Simulation summary

| formula | space group | system | functional | remark | result | observed |
|---|---|---|---|---|---|---|
| BBaNaO3 | #12 | - | r2SCAN meta-GGA | - | maximum phonon frequency 1312 cm^-1; highest longitudinal-optic mode frequency at the Brillouin zone centre 1312 cm^-1; average phonon wavenumber 414 cm^-1; Debye characteristic temperature from the first moment of the phonon spectrum 795 K; width of the largest phonon bandgap 294 cm^-1; zero-point vibrational energy (ZPVE) 77.1 meV/atom | - |
| AlBCaO4 | #37 | antisite Al on the Ca sublattice (AlCa) | r2SCAN with HSE06 band edges | - | number of unpaired electrons (q = +1) 0.00; number of unpaired electrons (q = 0) 1; number of unpaired electrons (q = -1) 0.00 | - |
| P2Te4Zr5 | #166 | - | r2SCAN+rVV10 | - | mean atomic volume 24 Å3/atom | - |
| Se2SnZn | #160 | - | rev-vdW-DF2 | without LO-TO splitting | highest-frequency Γ mode without LO–TO splitting 239 cm^-1 | - |
| Ni2SiTi | #194 | - | DFT (PBEsol) | - | room-temperature resistivity 36 μΩ cm | - |
| cubic BaFeO3 | Pm-3m | +2.4% biaxial strain in the (111) plane | DFT (PBEsol) | - | total magnetic moment per atom 0.7 μ_B/atom | unstrained BaFeO3 (cubic perovskite, Pm-3m): saturation moment per atom 0.7 μB (powder, in a saturating field, magnetisation) |
| ordered CdS0.4Se0.6 | #160 | +0.5% equibiaxial strain in (0001) | r2SCAN meta-GGA | - | mean atomic volume 28 Å3/atom | - |
| C2PSiZr4 | #187 | - | r2SCAN meta-GGA | - | ħω_p (intraband, unscreened) 3.17 eV; minimum Drude plasma frequency over polarization directions 1.75 eV; lowest plasmon energy 18.68 eV; Q_LSP (−ε′/ε″) at 633 nm 0.17; solar absorptivity of the opaque material 47 %; fraction of daylight transmitted by a 10-nm-thick film 29 % | - |
| InLi8O6 | #148 | - | r2SCAN meta-GGA | - | Fermi-level DOS projected onto In 5s orbitals (per eV per In atom) 0.001; Fermi-level DOS projected onto In 5p orbitals (per eV per In atom) 0.005; Fermi-level DOS projected onto O 2p orbitals (per eV per O atom) 1.11 | - |
| AlTiZn2 | #123 | - | r2SCAN meta-GGA | - | formation energy per atom -0.4 eV per atom | - |
| IrOsSc2 | #225 | - | r2SCAN meta-GGA | - | absorptive part of the interband relative permittivity at 3 eV 13; absorptive part of the interband relative permittivity at 5 eV 16 | - |
| Pd7Se2 | #14 | - | r2SCAN meta-GGA | - | mass density 10.53 g/cm3; E_hull (compound itself excluded from the hull) 17 meV/atom; cohesive energy of the solid 3.92 eV per atom; DOS(E_F) 0.48 per eV per atom | - |
| CaLaSe4Sr2 | #10 | - | r2SCAN+rVV10 | - | occupation n_5d per La atom 2.1; occupation n_4f per La atom 0.2; DOS-weighted average of E − E_F over occupied La 4f states -3.38 eV; occupation n_4p per Se atom 5.1; DOS-weighted average of E − E_F over occupied Se 4p states -4.22 eV | - |
| Al2SeS2 | C2/m | - | r2SCAN+rVV10 | - | vib. free energy (50 K) 47 meV/atom; vib. free energy (100 K) 44 meV/atom; vib. free energy (200 K) 31 meV/atom; vib. free energy (298 K) 8 meV/atom; vib. free energy (600 K) -102 meV/atom; vib. free energy (1000 K) -305 meV/atom | - |
| Ag3(AsF6)F2 | C222 | - | r2SCAN meta-GGA | - | r2SCAN band gap without spin-orbit coupling 1.74 eV | - |
| Al2CaF2O8Sr5 | #42 | Li-on-Sr substitution (LiSr), 8d: 0.17, 0, 0.34 | r2SCAN with HSE06 band edges | further charges may be stable | ZPL position for electron capture by a center of charge 0 4.84 eV; E_rel (e⁻ capture at q = 0) 1.45 eV; avg. phonon energy (e⁻ capture at q = 0) 52 meV; lower limit of the Huang-Rhys parameter for electron capture at q = 0 27.9; classical barrier for nonradiative electron capture in the 0 charge state 1.98 eV; photoluminescence peak energy for radiative recombination of a conduction-band electron with the defect in charge state 0 3.39 eV | - |
| Sb2Te3 (0001) covered by MgTiO3 (0001) | - | - | r2SCAN+rVV10 | - | work per unit area to separate the interface into two free surfaces 0.387 J m-2; shortest nearest-neighbour distance across the interface 3.08 Å; dipole-induced potential shift at the interface 0.135 eV | - |
| carbon dioxide phase III | - | under 2 GPa | r2SCAN+D3(BJ) | doubtful: two programs disagree under rVV10 | hole conductivity effective mass (directional harmonic mean) 2.385 m₀ | - |
| CaPd6U | #123 | - | r2SCAN meta-GGA | - | DOS(E_F) (with SOC) 0.37 per eV per atom | - |
| La2SSb | #166 | - | r2SCAN+rVV10 | - | Fermi-level DOS projected onto La 5d orbitals (per eV per La atom) 0.64; Fermi-level DOS projected onto La 4f orbitals (per eV per La atom) 0.12; Fermi-level DOS projected onto Sb 5s orbitals (per eV per Sb atom) 0.002; Fermi-level DOS projected onto Sb 5p orbitals (per eV per Sb atom) 0.12; Fermi-level DOS projected onto S 3p orbitals (per eV per S atom) 0.051 | - |
| Hf5Se4 | #87 | - | r2SCAN meta-GGA | - | DOS(E_F) (with SOC) 0.38 per eV per atom | - |
| ScTa3Fe8 | R3m | - | r2SCAN meta-GGA | - | average QTAIM charge of Sc 1.50 e; average QTAIM charge of Ta 0.77 e; average QTAIM charge of Fe -0.48 e | - |
| TiO | P-62m | +3% biaxial strain in the (0001) plane | r2SCAN meta-GGA | without LO-TO splitting | highest-frequency Γ mode without LO–TO splitting 539 cm^-1 | - |
| Cs2KRbS2 | #115 | - | PBEsol+D3(BJ) | - | formation energy per atom -1.2 eV per atom | - |